First-principles data

| Compound | Space group | Case | Theory | Remark | Mean atomic volume [Å3/atom] | experiment |
|---|---|---|---|---|---|---|
| trigonal RbAg3Te2 | P-3m1 | - | MACE-MPA-0 (machine-learned potential) | doubtful: it relaxed to a cell whose proportions differ from the given one's by over 8% | 38.3 | RbAg3Te2 (C2/m): volume 28.47 Å³/atom (diffraction) |
| tetragonal Sr2CuO4 | I4/mmm | - | r2SCAN+D3(BJ) | - | 12.8 | - |
| tetragonal ScAlN2 | P4/mmm | (001) biaxial strain, ε = +3.6% | WC | - | 10.5 | - |
| tetragonal ZrTiPt2Pd4 | P4/mmm | - | DFT-PBEsol | - | 15.2 | - |
| orthorhombic platinum digermanide (PtGe2) | Pnnm | - | DFT-HSE06 | - | 17.5 | volume 17.39 Å³/atom (diffraction) |
| rhombohedral Y3IrO6 | R-3 | - | DFT-r2SCAN | - | 13.5 | - |
| rhombohedral RhSiSe3Cl | R-3 | - | r2SCAN+rVV10 | - | 24.4 | - |
| G-phase Sc6Ni16Ge7 | - | - | DFT-r2SCAN | - | 13.3 | - |
| orthorhombic GaAlBi2 | Ama2 | - | MACE-MPA-0 (machine-learned potential) | - | 32.8 | - |
| monoclinic MoSbAs | C2/m | - | DFT-PBEsol | - | 19.1 | - |
| Ca2CoIrO6 | P-1 | - | r2SCAN+U | - | 11.6 | - |
| monoclinic Ba3Ag4Au2 | C2/m | - | DFT-r2SCAN | - | 29.2 | - |